Computed values

TiRhNi2 (I4/mmm, No. 139), on the lattice of TiRhCu2
functional: PBEsol+DMFT
γ: 35.008 mJ/(mol K²)

Ta2NiAl3 (P63/mmc, No. 194), at 10 GPa
functional: PBEsol+DMFT
γ: 4.152 mJ/(mol K²)

CdI2-type titanium(IV) telluride (TiTe2)
functional: PBEsol+DMFT
γ: 3.786 mJ/(mol K²)

Hf2Rh6C (Fm-3m, No. 225)
functional: PBEsol+DMFT
γ: 17.973 mJ/(mol K²)

RuW2AlN4 (P3m1, No. 156)
functional: PBEsol+DMFT
γ: 9.976 mJ/(mol K²)

(110) Pt3Ni2Au surface (P4/mmm, No. 123), 7.7 Å film
functional: PBEsol+DMFT
γ: 51.048 mJ/(mol K²)

RuPt3Ni2 (P3m1), on the lattice of RuCo3Ni2
functional: PBEsol+DMFT
γ: 29.724 mJ/(mol K²)

W2V2S2Te5Se (Cm)
functional: PBEsol+DMFT
γ: 18.74 mJ/(mol K²)

NiZn7 (Fm-3m, No. 225), -3.6% biaxial strain in the (111) plane
functional: PBEsol+DMFT
γ: 5.352 mJ/(mol K²)

ScNi (Pm-3m, No. 221)
functional: PBEsol+DMFT
γ: 3.678 mJ/(mol K²)

MoRuFe2 (P4/mmm, No. 123)
functional: PBEsol+DMFT
remark: not the ground state
γ: 20.284 mJ/(mol K²)

LaNi2P2 (I4/mmm, No. 139), at 7.5 GPa
functional: PBEsol+DMFT
γ: 4.550 mJ/(mol K²)
measured: LaNi2P2 (I4/mmm): Sommerfeld coefficient 7.4 mJ/(mol K²) (at low temperatures, from the heat capacity, on a polycrystal)

NbRuCoIr (F-43m)
functional: PBEsol+DMFT
γ: 29.136 mJ/(mol K²)

CoNi3 (P-6m2, No. 187), +1% biaxial strain in the (0001) plane
functional: PBEsol+DMFT
γ: 74.08 mJ/(mol K²)

Ir12Co2Ni (I4/m), +1.6% biaxial strain in the (001) plane
functional: PBEsol+DMFT
γ: 60.03 mJ/(mol K²)

Pd5AgSe (P4/mmm)
functional: PBEsol+DMFT
γ: 7.952 mJ/(mol K²)